Simulation summary

## Mg3AuZn2 in P4/mmm
r²SCAN results
absorption of a small sphere in water (400 to 700 nm): 7.8 μm²/μm³
absorption of a small sphere in water (700 to 1350 nm): 1.3 μm²/μm³

## scheelite-type PbWO4, on the r2SCAN structure
G0W0 from r²SCAN results
theoretical least direct gap: 5.18 eV
experiment: optical gap 4.3 eV (exciton peak from polarized reflectivity)

## C11H8N3NiS4 in P-1
r²SCAN+rVV10 shifted to the HSE06 gap results
onset of direct absorption at 10 per μm: 1.87 eV
efficiency of an ideal solar cell 0.5 μm thick by direct absorption: 12.8 %

## reidite (ZrSiO4), native Si interstitial (Si_i)
r²SCAN with HSE06 band edges results
remark: further charges may be stable
emission width at 300 K (hole capture at charge +2): 0.80 eV

## BaAg5 (10-10) with a CrSb (0001) overlayer
r²SCAN+rVV10 results
work of separation: 1.64 J/m²
shortest distance across: 2.72 Å
contact potential: 1.85 eV

## NbSe2Br2 in P-1
r²SCAN+rVV10 shifted to the HSE06 gap results
refractive index at 589 nm (at 15° from c): 2.66
refractive index at 589 nm (at 14° from a): 2.93
refractive index at 589 nm (at 26° from b): 3.00

## Y2AlSi in Pmc21
r²SCAN results
bulk modulus: 80 GPa

## barite-type PbSO4 (001) surface, top layer O, then O and Pb
r²SCAN results
filled surface states above valence top: 0.16 eV
tensile surface stress averaged over directions: 0.8 N/m

## CsNa8B21O36 in I-4, Cs vacancy (V_Cs)
r²SCAN with HSE06 band edges results
remark: further charges may be stable
zero phonon line (electron capture at charge 0): 4.43 eV
relaxation energy (electron capture at charge 0): 1.67 eV
mean phonon energy (electron capture at charge 0): 115 meV
classical barrier to nonradiative capture (electron capture at charge 0): 1.14 eV
emission peak if radiative (electron capture at charge 0): 2.76 eV
emission width at 300 K (electron capture at charge 0): 1.04 eV

## Li2HfP2 in P-3m1
HSE results
elastic constant C44: 56.83 GPa
Poisson's ratio (Hill average): 0.187
longitudinal speed of sound in a polycrystal: 5.413 km/s
transverse speed of sound in a polycrystal: 3.359 km/s
elastic Debye temperature: 431.4 K

## ScRu6Ga5 in Immm
r²SCAN results
remark: metallic, and in good metals electrons carry most of the heat
bulk over shear modulus: 2.10
longitudinal sound speed: 5.83 km/s
transverse sound speed: 3.14 km/s
mean sound speed: 3.51 km/s
Debye temperature: 434 K
minimum lattice thermal conductivity: 1.2 W/(m K)

## ordered PbS0.5Se0.5 (001) surface in I41/amd, 9.0 Å film
r²SCAN results
surface electron affinity: 3.54 eV

## Sr2NiPt4Sb3 in P-4m2, 121Sb nuclear gamma resonance (NGR) spectrum
r²SCAN results
mean isomer shift against InSb: 1.78 mm/s

## LaCdAsO in P4/nmm
r²SCAN results
field gradient Vzz (As): 5.35 ×10²¹ V/m²
field gradient's asymmetry (As): 0.00
quadrupole coupling size (As): 40.2 MHz
highest NQR line (As): 20.1 MHz
field gradient Vzz (O): -0.091 ×10²¹ V/m²
field gradient's asymmetry (O): 0.00

## Mg2Au2Ga3 in C2/m
r²SCAN results
interband ε2 (3 eV): 14
interband ε2 (5 eV): 3.2

## Cu2InGaTe4 in I-4
Boltzmann equation in r²SCAN results
ratio of the best direction's lattice thermal conductivity to the worst's at 300 K by the Boltzmann equation in r2SCAN: 1.03
lattice thermal conductivity in its worst direction at 300 K by the Boltzmann equation in r2SCAN: 7.68 W/(m K)
mean width of the phonons, as a share of their frequency, in r2SCAN at 300 K: 1.2 %
mean lattice thermal conductivity at 300 K by the Boltzmann equation in r2SCAN: 7.85 W/(m K)

## MgHg2CdSe4 in I-42m
r²SCAN with spin–orbit coupling results
remark: The undoped crystal's own electrons and holes change the coefficient by 10 μV/K or more up to 10¹⁸ per cm³ at 600 K and up to 10¹⁹ at 900 K, and the second set's often at heavier doping and lower temperature too. Those values, of which some even have their sign reversed, hang on the gap, and on giving electrons and holes the same relaxation time. r2SCAN usually makes a gap too narrow. HSE06 gives these bands a gap of 1.03 eV
undoped conductivity over relaxation time (a, 600 K): 0.013 ×10¹⁸ per Ω m s
undoped conductivity over relaxation time (a, 900 K): 0.16 ×10¹⁸ per Ω m s
undoped conductivity over relaxation time (c, 600 K): 0.012 ×10¹⁸ per Ω m s
undoped conductivity over relaxation time (c, 900 K): 0.15 ×10¹⁸ per Ω m s

## Al5GaSn in P4/mmm
PET-OMAD-S (machine-learned potential) results
energy of formation: 0.13 eV per atom

## In2Te2Se in Cc, H interstitial defect (H_i)
HSE results
transition level above valence band (+1/-1): 1.46 eV
transition level below conduction band (+1/-1): 0.22 eV

## Ba2ZnAlF9 in Pnma
r²SCAN results
mean electron mass: 0.57 electron masses

## Pb3Mg3(TeO6)(PO4)2 in P321, p-type transport
r²SCAN with spin–orbit coupling results
highest power factor over relaxation time (300 K): 7.3 ×10¹⁰ W/(m K² s)
highest power factor over relaxation time (600 K): 9.8 ×10¹⁰ W/(m K² s)
highest power factor over relaxation time (900 K): 9.8 ×10¹⁰ W/(m K² s)

## BaGa(BO3)F2 in P63/m, O vacancy (V_O), in the growth that favours it most
r²SCAN with HSE06 band edges results
remark: further charges may be stable
formation energy with Fermi level in mid gap: 1.82 eV

## rock salt-structured TiN (110) covered by Ca (111)
r²SCAN+rVV10 results
work of separation: 2.69 J/m²
work of adhesion (at most twice the metal's surface energy): 1.12 J/m²
contact angle: 0 degrees
spacing: 1.83 Å

## Ti5CN4 in Immm
r²SCAN results
field gradient Vzz (C): 0.26 ×10²¹ V/m²
field gradient's asymmetry (C): 0.25

## Mn2TiF8 in C2/m
r²SCAN+U results
field gradient Vzz (Mn): -3.70 ×10²¹ V/m²
field gradient's asymmetry (Mn): 0.20
quadrupole coupling size (Mn): 29.5 MHz
highest NQR line (Mn): 8.78 MHz
field gradient Vzz (Ti): -2.85 ×10²¹ V/m²
field gradient's asymmetry (Ti): 0.30

## Ni3Si2O5(OH)4 in P31m
r²SCAN+U+rVV10 results
mean Bader basin volume (Ni): 8.7 Å³
mean Bader basin volume (H): 2.7 Å³
mean Bader basin volume (Si): 2.8 Å³
mean Bader basin volume (O): 14.4 Å³

## TlAgPdF6 in P42nm
r²SCAN results
energy above hull: 63 meV/atom
cohesive energy: 3.16 eV/atom
density: 5.74 g/cm³
formation energy with spin-orbit coupling: -1.553 eV/atom

## C14H21NO in P21
r²SCAN+rVV10 results
bulk modulus: 12 GPa

## DyWO4Cl in C2/m
r²SCAN results
elastic constant (C46): 5.4 GPa

## SrLaIr2Ga2 in P-3m1
r²SCAN results
remark: metallic, and in good metals electrons carry most of the heat
bulk over shear modulus: 5.84
longitudinal sound speed: 3.37 km/s
transverse sound speed: 1.26 km/s
mean sound speed: 1.43 km/s
Debye temperature: 150 K
minimum lattice thermal conductivity: 0.41 W/(m K)

## La2PtCu3 in Fmmm
r²SCAN results
unscreened plasma energy of free electrons: 4.37 eV
least unscreened plasma energy over polarisations: 3.78 eV
lowest plasmon: 11.60 eV
plasmonic quality −ε1/ε2 at 633 nm: 0.46
sunlight absorbed by an opaque piece: 39 %
daylight through a 10 nm film: 39 %

## SrAg2TeO6 in P21/c
r²SCAN results
sizes of spin moments (with spin-orbit coupling, Ag): 0.28 μB